DFT results

defect chalcopyrite CdAl₂Se₄ [I4̄]
functional: DFT-r2SCAN
calculated E_gap: 2.70 eV
measured: optical gap 2.95 eV (assuming a direct transition, at room temperature, by optical transmittance and reflectance, on a single crystal)

RbNiIO₆ [P312]
functional: r²SCAN+rVV10
magnetic moment per atom: 0.00 μ_B/atom

Ti4CN3 [Pm-3m]
functional: DFT-PBEsol
ρ(300 K): 15.1 μΩ·cm

Sr₂(BN₂)(N₃) [R3̄m]
functional: DFT-r2SCAN
magnetic moment per atom: 0.00 μ_B/atom

Hg [P6/mmm], no spin
functional: DFT-r2SCAN
volumetric mass density: 12.62 g cm⁻³
cohesive energy per atom: 0.47 eV per atom
Fermi-level density of states: 0.274 per eV per atom
measured: Hg (solid, R-3m): density 14.193 g/cm³ (solid at melting point), cohesive energy 68 kJ/mol, or 0.705 eV per atom

Pb2O(CO3) [P212121], gap: HSE06, wavelength: 589, thickness: 500
functional: r²SCAN+rVV10 with independent particles and HSE06's gap
polarization anisotropy of the absorption onset: 0.26 eV
absorption coefficient at 589 nm: 0.00 per μm
photovoltaic efficiency limit for an absorber thickness of 500 nm: 0.0 %
electronic contribution to the relative permittivity at the independent-particle level: 4.38
ν_d: 23.4

MgIn₂Te₃ [I4/mmm], wavelength: 700, thickness: 10
functional: r²SCAN+rVV10
smallest principal plasma frequency ħω_p: 2.68 eV
transparency bandwidth above the lowest plasmon energy: 0.08 eV
spectral reflectance at 700 nm: 26 %
negative of the ratio of the real to the imaginary part of the permittivity at 700 nm: 0.00
lightness index L*: 71
a* (CIE 1976 L*a*b*): -4

fluorite-type PtSn₂ [Fm3̄m]
functional: DFT-PBEsol
incompressibility: 108 GPa

LiGaO2 [I41/amd]
functional: DFT (LDA)
remark: doubtful: it includes the strain energy of another functional's geometry
enthalpy of formation: -2.27 eV per atom

MgZrF6 [Fm-3m]
functional: DFT-HSE06
calculated smallest direct gap: 9.18 eV

Na₂As₂SeS₃ [P1]
functional: DFT-HSE06
calculated smallest direct gap: 1.88 eV

silver subfluoride (Ag₂F), +2% uniaxial strain along [1-100]
functional: DFT-r2SCAN
lowest q = 0 optical phonon frequency ν_opt (minus sign if imaginary): 78.72 cm^-1